GGA-PBEsol predicts that tetragonal Zr2CuSb3 (P-4m2) has a volume of 21.4 Å³ per atom. As measured, it has a volume of 22.51 Å³/atom (diffraction).
TM predicts that hexagonal Fe5Mo (P-62m) (remark: doubtful) has a volume of 11.1 Å³ per atom.
MACE-MPA-0 (machine-learned potential) predicts that monoclinic CrCa2N2 (C2/m) has a volume of 16.0 Å³ per atom.
r²SCAN gives tetragonal InAuYCa (P4mm) a volume of 25.5 Å³ per atom.
PET-OMat-S (machine-learned potential) predicts that hexagonal ZnZrHf (P6_3/mmc) has a volume of 19.8 Å³ per atom.
HSE gives BiAgCs2Cl6 double perovskite (-2.25% biaxial strain parallel to (001)) a volume of 31.6 Å³ per atom. In experiments on unstrained BiAgCs2Cl6 (Fm-3m), the volume is 31.43 Å³/atom (293 K, diffraction).
r2SCAN+U predicts that triclinic MnMgP2O7 (P-1) has a volume of 11.4 Å³ per atom.
GGA-PBEsol gives tetragonal Re4W2Ti (I4mm) a volume of 15.0 Å³ per atom.
r²SCAN predicts that ScNbSi2 (P2/c) has a volume of 16.3 Å³ per atom.
r²SCAN gives hexagonal SnGaEu (P6_3/mmc) a volume of 26.8 Å³ per atom. In experiments on it, the volume is 26.69 Å³/atom (292 K, diffraction).
PET-MAD-S 1.6 (machine-learned potential) gives Rh2Ni2Mg3In (Fmmm) (+1.5% biaxial strain in the (100) plane) a volume of 14.8 Å³ per atom.
HSE gives triclinic CrCaP2O7 (P-1) a volume of 12.4 Å³ per atom. In experiments on it, the volume is 11.85 Å³/atom (diffraction).
r²SCAN gives tetragonal AlLu4Mg3 (P4/mmm) a volume of 24.5 Å³ per atom.
vdW-DF predicts that SrNbNO2 (P4mm) has a volume of 15.0 Å³ per atom.
r²SCAN predicts that triclinic RhZr6N (P-1) has a volume of 19.4 Å³ per atom.
PET-OMat-S (machine-learned potential) gives cubic CoO (Fm-3m) (+0.8% biaxial strain parallel to (110)) (remark: not the ground state) a volume of 10.0 Å³ per atom. In the lab, unstrained CoO (Fm-3m) shows a volume of 9.65 Å³/atom (diffraction).